DFT results

At the HSE06 level, the gold tantalum selenide Au3TaSe4 in P-43m shows a computed least direct gap of 1.77 eV, a computed band gap with spin-orbit coupling of 1.29 eV and a computed least direct gap with spin-orbit coupling of 1.53 eV.
According to r2SCAN+rVV10, Ca2V2O7(101)/ZnSiN2(010) has a work of separation of 1.28 J/m², a shortest distance across of 1.68 Å and an interface dipole of -0.61 eV.
According to r2SCAN+U, LaCrO3 in Pnma (at 300 K) has a lattice thermal conductivity within one 100 nm grain (a) of 4.2 W/(m K), a lattice thermal conductivity within one 100 nm grain (b) of 3.4 W/(m K) and a lattice thermal conductivity within one 100 nm grain (c) of 4.0 W/(m K).
At the r²SCAN level, ScAl2CNO in R-3m shows a formation energy of -1.9 eV per atom.
As measured, unstrained V2MoO8 (Cmm2) has a volume of 13.18 Å³/atom (diffraction). At the LDA level, the vanadium molybdenum oxide V2MoO8 in Cmm2 (biaxial ε∥ = -1%, (001) plane) (remark: doubtful: it relaxed to a cell whose proportions differ from the given one's by over 8%) shows a volume of 12 Å³ per atom.
At the GGA-PBEsol level, the lanthanum cobalt phosphide LaCo2P in Cmmm (↑↓↑↓ spin stacking of (100) planes) shows a density of states within about 0.4 eV of the Fermi level of 0.822 states/eV per atom, a largest spin moment on one atom of 0.212 μB and an energy relative to the ferromagnetic start of -1.04 meV per Co atom.
At the r²SCAN level, the copper magnesium oxide Cu2MgO3 in Pmmn shows a bulk modulus of 112 GPa.
According to PBE0, the complex formed by boron substituting for aluminum and germanium substituting for aluminum in wurtzite aluminum nitride has a transition level above valence band (+1/-1) of 4.85 eV.